Computed values

## KTaO3 in R-3
GGA-PBEsol results
direction-averaged CLTE at room temperature: 11.77 ppm/K
Gruneisen gamma at room temperature: 1.152
C_p at room temperature: 98.90 J/(mol K)
S at 298.15 K: 115.45 J/(mol K)
measured: KTaO3 (Pm-3m): linear thermal expansion coefficient = 6.8 10⁻⁶/K (single crystal), heat capacity = 100 J/(mol K) (powder, 303.15 K, differential scanning calorimetry); KTaO3 (cubic perovskite, Pm-3m): Grüneisen parameter = 1.4 (298 K)

## Y3CoAl3Si2 in P-62m, +4.5% shear strain between [0001] and [1-100]
PBEsol+DMFT results
linear specific heat coefficient γ: 7.281 mJ/(mol K²)

## Pt2Ga3(s)
r²SCAN results
reaction volume change ΔV/V_0 (elements → compound): -7.18 %
enthalpy of formation from the elements: -310.0 kJ/mol
ΔE vs. competing phases: 2.75 kJ/mol
E-modulus: 128 GPa
B: 152 GPa
rigidity modulus: 47 GPa

## Ba12Pt5As in C2/m
r2SCAN+rVV10 results
energy above the hull (EAH): 42 meV atom⁻¹
cohesive energy of the solid: 4.06 eV atom⁻¹
total density of states (TDOS) at E_F: 0.68 per eV per atom
band value of the electronic specific heat coefficient: 28.8 mJ/(mol K²)
crystallographic density D_x: 5.43 g cm⁻³
ΔE_f with SOC: -0.666 eV atom⁻¹

## Nb2N in Pnnm
r2SCAN, harmonic, at constant volume results
lattice specific heat at 298 K in the harmonic approximation (r2SCAN): 60.9 J/(mol K)
measured: Nb2N (phase not stated): heat capacity = 16.13 cal/(mol K) (293 K)

## USbSe in P4/nmm
r2SCAN+rVV10 results
energy above the hull (EAH): 0.0 meV atom⁻¹
cohesive energy of the solid: 5.02 eV atom⁻¹
total density of states (TDOS) at E_F: 0.57 per eV per atom
band value of the electronic specific heat coefficient: 4.05 mJ/(mol K²)
crystallographic density D_x: 9.37 g cm⁻³
ΔE_f with SOC: -1.162 eV atom⁻¹

## Pd2Si in I4/mmm
r²SCAN results
total e–ph coupling constant: 0.27
share of the total EPC constant due to the three lowest-frequency phonon branches: 61 %
superconducting transition temperature: 0.00 K
superconducting Tc from anisotropic theory: 0.00 K
phonon-enhanced Sommerfeld coefficient: 2.9 mJ/(K² mol of formula units)
total density of states at E_F (spin up + spin down): 0.32 per eV per atom
measured: Pd2Si (P-62m): Sommerfeld coefficient = 1.659 mJ/(mol K²) (low-temperature specific heat)

## Y5MgAg6 in Immm
r²SCAN results
energy above the hull (EAH): 23 meV atom⁻¹
cohesive energy of the solid: 3.58 eV atom⁻¹
total density of states (TDOS) at E_F: 0.65 per eV per atom
band value of the electronic specific heat coefficient: 18.5 mJ/(mol K²)
crystallographic density D_x: 6.72 g cm⁻³

## ordered Zr1.5Ti0.5CSn in P3m1
PBEsol+DMFT results
linear specific heat coefficient γ: 5.324 mJ/(mol K²)

## VCr4Ir5 in P4/mmm
r²SCAN results
energy above the hull (EAH): 20 meV atom⁻¹
cohesive energy of the solid: 5.73 eV atom⁻¹
total density of states (TDOS) at E_F: 1.13 per eV per atom
band value of the electronic specific heat coefficient: 26.5 mJ/(mol K²)
crystallographic density D_x: 14.86 g cm⁻³
ΔE_f with SOC: -0.302 eV atom⁻¹

## Co14RhIr in P4/mmm
r²SCAN results
cohesive energy of the solid: 4.91 eV atom⁻¹
total density of states (TDOS) at E_F: 0.71 per eV per atom
band value of the electronic specific heat coefficient: 26.7 mJ/(mol K²)
crystallographic density D_x: 10.19 g cm⁻³
ΔE_f with SOC: 0.010 eV atom⁻¹

## ordered NbReS2.5Te1.5 in P3m1
PBEsol+DMFT results
linear specific heat coefficient γ: 13.764 mJ/(mol K²)

## Li2BeCl4 in Pnma
r²SCAN results
constant-volume heat capacity at 50 K: 36.4 J/(mol K)
constant-volume heat capacity at 100 K: 88.9 J/(mol K)
constant-volume heat capacity at 200 K: 135.8 J/(mol K)
constant-volume heat capacity at 298 K: 153.3 J/(mol K)
constant-volume heat capacity at 600 K: 168.7 J/(mol K)
constant-volume heat capacity at 1000 K: 172.2 J/(mol K)

## FeCoNi2 in Cmmm
r²SCAN results
energy above the hull (EAH): 46 meV atom⁻¹
cohesive energy of the solid: 4.75 eV atom⁻¹
total density of states (TDOS) at E_F: 0.65 per eV per atom
band value of the electronic specific heat coefficient: 6.12 mJ/(mol K²)
crystallographic density D_x: 8.84 g cm⁻³

## BaPF in Cmcm
r²SCAN results
energy above the hull (EAH): 25 meV atom⁻¹
cohesive energy of the solid: 4.67 eV atom⁻¹
total density of states (TDOS) at E_F: 0.20 per eV per atom
band value of the electronic specific heat coefficient: 1.38 mJ/(mol K²)
crystallographic density D_x: 4.62 g cm⁻³

## Ba8RhPtAu2 in P2/m
r²SCAN results
energy above the hull (EAH): 0.0 meV atom⁻¹
cohesive energy of the solid: 3.39 eV atom⁻¹
total density of states (TDOS) at E_F: 0.47 per eV per atom
band value of the electronic specific heat coefficient: 13.4 mJ/(mol K²)
crystallographic density D_x: 5.44 g cm⁻³
ΔE_f with SOC: -0.519 eV atom⁻¹

## Sc4GaAsSe2 in P2/m
r²SCAN results
energy above the hull (EAH): 55 meV atom⁻¹
cohesive energy of the solid: 4.84 eV atom⁻¹
total density of states (TDOS) at E_F: 0.24 per eV per atom
band value of the electronic specific heat coefficient: 4.48 mJ/(mol K²)
crystallographic density D_x: 4.83 g cm⁻³

## Ca2Ni4ZnSb3 in P-4m2
r²SCAN results
energy above the hull (EAH): 17 meV atom⁻¹
cohesive energy of the solid: 3.72 eV atom⁻¹
total density of states (TDOS) at E_F: 0.50 per eV per atom
band value of the electronic specific heat coefficient: 11.8 mJ/(mol K²)
crystallographic density D_x: 6.65 g cm⁻³
ΔE_f with SOC: -0.531 eV atom⁻¹

## NiMnTe4 in P2/m
r2SCAN+rVV10 results
energy above the hull (EAH): 35 meV atom⁻¹
cohesive energy of the solid: 3.36 eV atom⁻¹
total density of states (TDOS) at E_F: 0.42 per eV per atom
band value of the electronic specific heat coefficient: 5.94 mJ/(mol K²)
crystallographic density D_x: 7.05 g cm⁻³
ΔE_f with SOC: -0.293 eV atom⁻¹

## FeGa in Pm-3m, on the lattice of FeAl
PBEsol+DMFT results
linear specific heat coefficient γ: 13.636 mJ/(mol K²)

## Y12Co6Pb in Im-3
r²SCAN results
energy above the hull (EAH): 13 meV atom⁻¹
cohesive energy of the solid: 4.42 eV atom⁻¹
total density of states (TDOS) at E_F: 0.51 per eV per atom
band value of the electronic specific heat coefficient: 23.0 mJ/(mol K²)
crystallographic density D_x: 5.84 g cm⁻³
ΔE_f with SOC: -0.179 eV atom⁻¹

## Ti2SnO6 in P2_1/c
PET-MAD, harmonic, at constant volume, on a structure that the potential relaxed and DFT didn't results
harmonic phonon heat capacity at 298 K calculated with a machine-learned potential: 167.4 J/(mol K)

## amorphous Fe79B13P8
r²SCAN results
remark: a learned potential made the glass
vibrational contribution to the entropy at room temperature: 3.18 k_B per atom
E_ZPE: 45.4 meV atom⁻¹

## ScTiSnN in P63mc
r²SCAN results
energy above the hull (EAH): 51 meV atom⁻¹
cohesive energy of the solid: 5.46 eV atom⁻¹
total density of states (TDOS) at E_F: 0.46 per eV per atom
band value of the electronic specific heat coefficient: 4.28 mJ/(mol K²)
crystallographic density D_x: 6.03 g cm⁻³
ΔE_f with SOC: -1.272 eV atom⁻¹

## VMo4 in C2/m
r²SCAN results
energy above the hull (EAH): 11 meV atom⁻¹
cohesive energy of the solid: 5.52 eV atom⁻¹
total density of states (TDOS) at E_F: 0.50 per eV per atom
band value of the electronic specific heat coefficient: 5.90 mJ/(mol K²)
crystallographic density D_x: 9.53 g cm⁻³

## δ-Al3Ni2 in P-3m1
PBEsol+DMFT results
linear specific heat coefficient γ: 3.510 mJ/(mol K²)

## Cs3UNp2S6 in C2/m
r2SCAN+rVV10 results
energy above the hull (EAH): 0.0 meV atom⁻¹
cohesive energy of the solid: 4.93 eV atom⁻¹
total density of states (TDOS) at E_F: 0.13 per eV per atom
band value of the electronic specific heat coefficient: 3.6 mJ/(mol K²)
crystallographic density D_x: 5.96 g cm⁻³
ΔE_f with SOC: -1.836 eV atom⁻¹

## a-GeO2–SiO2 (55 mol% GeO2, 45 mol% SiO2)
r2SCAN+rVV10 results
remark: a learned potential made the glass; the cells have voids
vibrational contribution to the entropy at room temperature: 2.06 k_B per atom
E_ZPE: 90.7 meV atom⁻¹

## SnMnS3 in P2_1/m, on the lattice of CoMnS3
PBEsol+DMFT results
linear specific heat coefficient γ: 11.660 mJ/(mol K²)

## Ca3Au in P21/m
r²SCAN results
energy above the hull (EAH): 38 meV atom⁻¹
cohesive energy of the solid: 2.88 eV atom⁻¹
total density of states (TDOS) at E_F: 0.85 per eV per atom
band value of the electronic specific heat coefficient: 8.04 mJ/(mol K²)
crystallographic density D_x: 3.89 g cm⁻³
ΔE_f with SOC: -0.475 eV atom⁻¹

## ordered In0.75Ga0.25N in Cm
r²SCAN results
constant-volume heat capacity at 50 K: 7.8 J/(mol K)
constant-volume heat capacity at 100 K: 17.6 J/(mol K)
constant-volume heat capacity at 200 K: 30.2 J/(mol K)
constant-volume heat capacity at 298 K: 38.0 J/(mol K)
constant-volume heat capacity at 600 K: 46.2 J/(mol K)
constant-volume heat capacity at 1000 K: 48.6 J/(mol K)

## Cs3Th2PuSe6 in C2/m
r2SCAN+rVV10 results
energy above the hull (EAH): 12 meV atom⁻¹
cohesive energy of the solid: 4.73 eV atom⁻¹
total density of states (TDOS) at E_F: 0.39 per eV per atom
band value of the electronic specific heat coefficient: 10.9 mJ/(mol K²)
crystallographic density D_x: 6.49 g cm⁻³
ΔE_f with SOC: -1.804 eV atom⁻¹